Calculated properties

Q: What does r²SCAN+rVV10 give for C13H9ClOS (P21)?
A: The ΔHf is -0.04 eV/atom.

Q: What does r²SCAN give for the Ag_In–In_Ag double antisite in φ-AgIn2 (charge: 0)?
A: The formation energy of a pair of neighbouring anti-site defects is 0.63 eV.

Task: estimate the r²SCAN+U result for Cr5O24P6Zn2 (P-1).
Answer: number of electrons in occupied 2p states per O atom 5.1 and centroid of the occupied O 2p PDOS (E_VBM = 0) -5.86 eV

Q: What does r²SCAN give for Ga6InMg5 (Immm)?
A: The ε2 at 3 eV excluding the intraband (Drude) term is 9.9 and the ε2 at 5 eV excluding the intraband (Drude) term is 1.8.

Task: estimate the r²SCAN+rVV10 result for Se3TaV (C2/m).
Answer: relative change in magnetic moment per unit volumetric strain, (dM/M)/(dV/V) 2.40 and bulk modulus −V(∂P/∂V) 35.2 GPa

Q: What does r²SCAN+rVV10 with HSE06 band edges give for Mg on Li's site in LiTlS (P4/nmm)?
A: The charge-state transition level (+/0) referenced to the VBM is 1.51 eV and the charge-state transition level (+/0) under the CBM is 0.00 eV.

Task: estimate the r²SCAN with HSE06 band edges result for a Li-on-Cd substitution in BeCdSe2 (Pna21) (optimal growth conditions for forming the defect) (remark: further charges may be stable).
Answer: energy of formation for net charge 0 with the electron chemical potential at the VBM 0.90 eV and energy of formation for net charge -1 with the electron chemical potential at the VBM 1.19 eV

Q: What does r²SCAN give for CoTi3 (Immm)?
A: The volume is 14.8 A^3/atom.

Q: What does a hybrid's calculation of manganese's light (HSE06 ΔSCF on r²SCAN+U's structure, scaled to measurement) give for ZnBeGe2N4 (Pc)?
A: The luminescence energy of divalent manganese is 1.994 eV.

Q: What does r²SCAN give for NiSi2(110)/Si(110) interface with S substituted for Si (incorporated dose: 1.59x10^14 at/cm2) (remark: an idealized interface; this method failed its lab check)?
A: The E_rel of an interstitial in bulk Si vs. the main interface site is 1.26 eV, the energy on the substitutional site in the interior of Si relative to the main interface site is 1.32 eV, the energy on the substitutional site in the fifth atomic layer of Si relative to the main interface site is 1.26 eV, the relative energy (Si site in the 3rd Si atomic layer vs. main interface site) is 1.12 eV, the ΔE (substituting for Si in Si atomic layer 2, relative to the main interface site) is 0.23 eV and the relative energy when substituting for Si in the first Si atomic layer (main interface site = 0) is 0.00 eV.

Q: What does r²SCAN give for CaY5Mg4 (P4/mmm)?
A: The number of electrons in occupied 4d states per Y atom is 2.4 and the yttrium 4d band centre (filled states only, Fermi level at zero) is -0.96 eV.

Q: What does r²SCAN+rVV10 give for AsCsSe4Sr (P21/m)?
A: The distance to the convex hull is 0.0 meV/atom, the atomisation energy per atom is 3.50 eV/atom and the ρ is 4.43 g/cm3.

Q: What does r²SCAN give for a (10-11) slab of Ir2P2Sr (P3221) (top layer half a plane of SrIr, then P)?
A: The surface energy is 1.40 J m⁻².

Q: What does r²SCAN+rVV10 give for Pt2S6Sn (C2/m)?
A: The distance to the convex hull is 0.0 meV/atom, the atomisation energy per atom is 4.28 eV/atom, the ρ is 6.27 g/cm3 and the heat of formation with spin-orbit effects included is -0.487 eV/atom.

Task: estimate the r²SCAN result for Au2IrMg8 (C2/m).
Answer: ε2 at 3 eV excluding the intraband (Drude) term 8.6 and ε2 at 5 eV excluding the intraband (Drude) term 3.6

Q: What does PBEsol give for F3Ge (Fm-3m)?
A: The volume is 16.3 A^3/atom.

Q: What does r²SCAN+rVV10 give for Rb4Zn7As7 (Cmcm)?
A: The R at λ = 450 nm is 33 %, the R at λ = 550 nm is 29 %, the R at λ = 633 nm is 28 % and the R at λ = 650 nm is 28 %.

Q: What does r²SCAN give for MgZnZr2 (P4mm)?
A: The hyperbolic bandwidth is 0.00 eV and the interband ε2 averaged over 800–2500 nm is 41.

Q: What does r²SCAN give for Ho4O12Zr3 (P-1)?
A: The electron DOS mass mde is 2.1 m_0, the effective density of states at the conduction band edge at 300 K is 7.8e+19 per cm³, the energy separation to the next conduction band is 0.36 eV, the hole effective mass is 3.3 m_0, the hole density-of-states effective mass is 5.7 m_0 and the VB effective density of states at 300 K is 3.4e+20 per cm³.

Task: estimate the PBEsol result for AgLuS2 (I41md) (external pressure of 3 GPa).
Answer: volume 19.5 A^3/atom

Task: estimate the r²SCAN+U result for beta-BaO14P4V2.
Answer: electric field gradient Vzz at Ba 14.1 ×10²¹ V/m², barium electric field gradient (EFG) asymmetry parameter 0.67, Ba quadrupolar coupling magnitude 80.6 MHz, highest nuclear quadrupole resonance frequency of barium 43.2 MHz, electric field gradient Vzz at V -8.38 ×10²¹ V/m² and vanadium electric field gradient (EFG) asymmetry parameter 0.24

Q: What does LDA give for C20H8I2Mn2O8S2 (P-1)?
A: The electron effective mass m* is 2.26 m_0.

Task: estimate the r²SCAN result for the (100) surface of Nd3Os4Ge13 (Pm-3n).
Answer: surface energy 1.20 J m⁻²

Q: What does Meep, on r²SCAN with the gap of HSE06 give for CdCl2-type nickel dioxide?
A: The wire-grid PER at 365 nm is 18.1 dB and the TM transmittance of the wire-grid polarizer at 365 nm is 65 %.